DFT results

| Formula | Symmetry | Functional | V/N [A^3/atom] | experimental value |
|---|---|---|---|---|
| orthorhombic C4H8O8V | Aea2 | r2SCAN+U+rVV10 | 9 | volume 9.94 Å³/atom (293 K, diffraction) |